First-principles data

[PBEsol+DMFT] Co2RhMgC (P4/mmm, No. 123): electronic specific-heat coefficient γ = 21.735 mJ/(mol K²)
[PBEsol+DMFT] Cr2Mn3Al (P4/mmm): electronic specific-heat coefficient γ = 12.588 mJ/(mol K²)
[PBEsol+DMFT] Mo3Si5C8 (P3m1): electronic specific-heat coefficient γ = 8.94 mJ/(mol K²)
[PBEsol+DMFT] Ni2GeS4 (Fd-3m, No. 227), under biaxial strain of +3% in the (001) plane, other dimensions fixed: electronic specific-heat coefficient γ = 28.203 mJ/(mol K²)
[PBEsol+DMFT] Al2AgTi (P-6m2, No. 187): electronic specific-heat coefficient γ = 5.204 mJ/(mol K²)
[PBEsol+DMFT] B20 MnSi (P213): electronic specific-heat coefficient γ = 13.266 mJ/(mol K²); vs expt.: Sommerfeld coefficient 36.4 mJ/(mol K²) (heat capacity)
[PBEsol+DMFT] YCr2Si2 (I4/mmm), -2% biaxial strain in the (001) plane: electronic specific-heat coefficient γ = 37.340 mJ/(mol K²)
[PBEsol+DMFT] GeTi2C2Sn (I-4m2, No. 119), constrained to the GeSi2C2Sn lattice: electronic specific-heat coefficient γ = 3.438 mJ/(mol K²)
[PBEsol+DMFT] RuO2 (P42/mnm, No. 136), under uniaxial strain of +1% in the [100] direction: electronic specific-heat coefficient γ = 13.923 mJ/(mol K²); vs expt.: RuO2 (P42/mnm): Sommerfeld coefficient 5.13 mJ/(mol K²) (from 1.1 to 10 K, from the heat capacity, on a single crystal)
[PBEsol+DMFT] InFeMnV (F-43m, No. 216): electronic specific-heat coefficient γ = 30.528 mJ/(mol K²)
[PBEsol+DMFT] Al4CoIr2 (R-3m, No. 166): electronic specific-heat coefficient γ = 11.844 mJ/(mol K²)
[PBEsol+DMFT] VZrHfSe6 (R3, No. 146): electronic specific-heat coefficient γ = 52.695 mJ/(mol K²)
[PBEsol+DMFT] TaCoIr (Pmma): electronic specific-heat coefficient γ = 3.762 mJ/(mol K²)
[PBEsol+DMFT] PtFeSi (P63/mmc, No. 194): electronic specific-heat coefficient γ = 69.18 mJ/(mol K²)
[PBEsol+DMFT] Heusler InNi2Mg(110) surface, 4.3-Å-thick slab: electronic specific-heat coefficient γ = 7.680 mJ/(mol K²)
[PBEsol+DMFT] Fe3C (P6322, No. 182), biaxial ε∥ = -1.5%, (0001) plane: electronic specific-heat coefficient γ = 39.304 mJ/(mol K²); vs expt.: unstrained Fe3C (Pnma): Sommerfeld coefficient 6.24 mJ/(mol K²)
[PBEsol+DMFT] AgCo4Nb2Ti (C2/m, No. 12): electronic specific-heat coefficient γ = 38.280 mJ/(mol K²)
[PBEsol+DMFT] Ir3MoTi4 (Fmmm, No. 69): electronic specific-heat coefficient γ = 13.112 mJ/(mol K²)
[PBEsol+DMFT] NiRu5Si6 (C2/m, No. 12), under uniaxial strain of -1% in the [010] direction: electronic specific-heat coefficient γ = 16.90 mJ/(mol K²)
[PBEsol+DMFT] FeRu2Sc3 (P4/mmm, No. 123), under 12 GPa pressure: electronic specific-heat coefficient γ = 33.960 mJ/(mol K²)
[PBEsol+DMFT] TiSe (P-6m2, No. 187): electronic specific-heat coefficient γ = 1.014 mJ/(mol K²)
[PBEsol+DMFT] GaPdCoSr (Pmm2, No. 25), superlattice with 1/1 periodicity: electronic specific-heat coefficient γ = 50.36 mJ/(mol K²)
[PBEsol+DMFT] ZrCrGe (P-62m): electronic specific-heat coefficient γ = 44.28 mJ/(mol K²)
[PBEsol+DMFT] La2PdZnAs2O2 (P-4m2), +0.8% uniaxial strain along [100]: electronic specific-heat coefficient γ = 10.000 mJ/(mol K²)